DFT results

formula & space group & functional & a [angstrom] & b [angstrom] & lattice parameter c [angstrom] & experiment \\
\hline
gadolinium scandate (GdScO$_3$) & Pnma & HSE06+D3 & 5.699 & 7.856 & 5.429 & a = 5.745, b = 7.929, c = 5.481 Å (diffraction, on the paper's own axes) \\